GaCo<sub>6</sub>Ti<sub>5</sub> (space group Immm)
functional: r2SCAN
logarithmic volume derivative of the magnetic moment: 1.92
bulk modulus B: 167 GPa

ordered Hf<sub>0.5</sub>Ti<sub>0.5</sub>Zn<sub>2</sub> (space group F-43m)
functional: r2SCAN
logarithmic volume derivative of the magnetic moment: 0.33
bulk modulus B: 120 GPa

Sc3In2Ga (space group P4/mmm)
functional: r2SCAN
logarithmic volume derivative of the magnetic moment: 0.49
bulk modulus B: 75.0 GPa

AgLa<sub>2</sub>Si (space group P2<sub>1</sub>/m)
functional: r2SCAN
logarithmic volume derivative of the magnetic moment: 0.86
bulk modulus B: 55.9 GPa

Fe<sub>2</sub>WB<sub>4</sub> (space group Immm)
functional: r2SCAN
logarithmic volume derivative of the magnetic moment: 2.68
bulk modulus B: 269 GPa

La3Y4Ag (space group P4/mmm)
functional: r2SCAN
logarithmic volume derivative of the magnetic moment: 0.71
bulk modulus B: 38.1 GPa

AlPd<sub>4</sub>Mn (space group Cmmm)
functional: r2SCAN
logarithmic volume derivative of the magnetic moment: 0.22
bulk modulus B: 161 GPa

Zn<sub>2</sub>AgMgBa<sub>2</sub> (space group Ibam)
functional: r2SCAN
logarithmic volume derivative of the magnetic moment: 0.82
bulk modulus B: 23.7 GPa

ZnNi2SbO6 (space group R3)
functional: r2SCAN+U
logarithmic volume derivative of the magnetic moment: 0.41
bulk modulus B: 178 GPa

GaMnTa<sub>6</sub> (space group Pm-3)
functional: r2SCAN
logarithmic volume derivative of the magnetic moment: 2.06
bulk modulus B: 183 GPa

beta-GdH<sub>2</sub>
functional: r2SCAN
logarithmic volume derivative of the magnetic moment: 0.06
bulk modulus B: 80.2 GPa

Ba2Sr8Pd (space group P-1)
functional: r2SCAN
logarithmic volume derivative of the magnetic moment: -0.05
bulk modulus B: 11.7 GPa

Ir<sub>5</sub>RuV<sub>6</sub> (space group Cmmm)
functional: r2SCAN
logarithmic volume derivative of the magnetic moment: 5.59
bulk modulus B: 267 GPa

V<sub>2</sub>Sb (space group I4/mmm)
functional: r2SCAN
logarithmic volume derivative of the magnetic moment: 1.67
bulk modulus B: 88.2 GPa

RhLaBa<sub>2</sub> (space group P4/nmm)
functional: r2SCAN
logarithmic volume derivative of the magnetic moment: 0.73
bulk modulus B: 17.8 GPa

Mn<sub>2</sub>Ti<sub>3</sub>Si<sub>3</sub> (space group Cmcm)
functional: r2SCAN
logarithmic volume derivative of the magnetic moment: 2.44
bulk modulus B: 124 GPa

FeAg<sub>2</sub>TeO<sub>6</sub> (space group P2<sub>1</sub>/c)
functional: r2SCAN+U
logarithmic volume derivative of the magnetic moment: 0.09

La4Y5 (space group I4/mmm)
functional: r2SCAN
logarithmic volume derivative of the magnetic moment: 1.77
bulk modulus B: 30.5 GPa

CrN (space group I4/m)
functional: r2SCAN
logarithmic volume derivative of the magnetic moment: 2.32
bulk modulus B: 88.3 GPa
lab value: CrN (Pnma): bulk modulus 243 GPa (zero-pressure modulus from compression)

Mn<sub>4</sub>AgS<sub>8</sub> (space group F-43m)
functional: r2SCAN
logarithmic volume derivative of the magnetic moment: 0.76
bulk modulus B: 61.9 GPa

Cu<sub>4</sub>Pt<sub>5</sub>Mn (space group Pmma)
functional: r2SCAN
logarithmic volume derivative of the magnetic moment: 0.39
bulk modulus B: 198 GPa

Fe<sub>3</sub>ZrGe<sub>2</sub> (space group P6<sub>3</sub>/mmc)
functional: r2SCAN
logarithmic volume derivative of the magnetic moment: 1.10
bulk modulus B: 130 GPa

Cu<sub>3</sub>AgF<sub>9</sub> (space group P2<sub>1</sub>/m)
functional: r2SCAN
logarithmic volume derivative of the magnetic moment: -0.19
bulk modulus B: 70.7 GPa

Ni8Te (space group I4/mmm)
functional: r2SCAN
logarithmic volume derivative of the magnetic moment: 2.42
bulk modulus B: 187 GPa

Pd<sub>6</sub>NiMg (space group P4/mmm)
functional: r2SCAN
logarithmic volume derivative of the magnetic moment: 1.43
bulk modulus B: 160 GPa

AlZnRh<sub>2</sub>Co<sub>2</sub>Ti<sub>2</sub> (space group P-4m2)
functional: r2SCAN
logarithmic volume derivative of the magnetic moment: 2.20
bulk modulus B: 186 GPa

EuAuP (space group P63/mmc)
functional: r2SCAN
logarithmic volume derivative of the magnetic moment: 0.02
bulk modulus B: 73.6 GPa

ScMnAl (space group Imma)
functional: r2SCAN
logarithmic volume derivative of the magnetic moment: 0.86
bulk modulus B: 79.3 GPa

Fe4NiGe2 (space group R-3m)
functional: r2SCAN
logarithmic volume derivative of the magnetic moment: 0.53
bulk modulus B: 151 GPa

La4Mn3TiO12 (space group P-1)
functional: r2SCAN+U
logarithmic volume derivative of the magnetic moment: 0.09
bulk modulus B: 147 GPa

CrRu4Ga3 (space group I4/mmm)
functional: r2SCAN
logarithmic volume derivative of the magnetic moment: 2.55
bulk modulus B: 220 GPa

L21 FeRu<sub>2</sub>Si
functional: r2SCAN
logarithmic volume derivative of the magnetic moment: 0.31
bulk modulus B: 269 GPa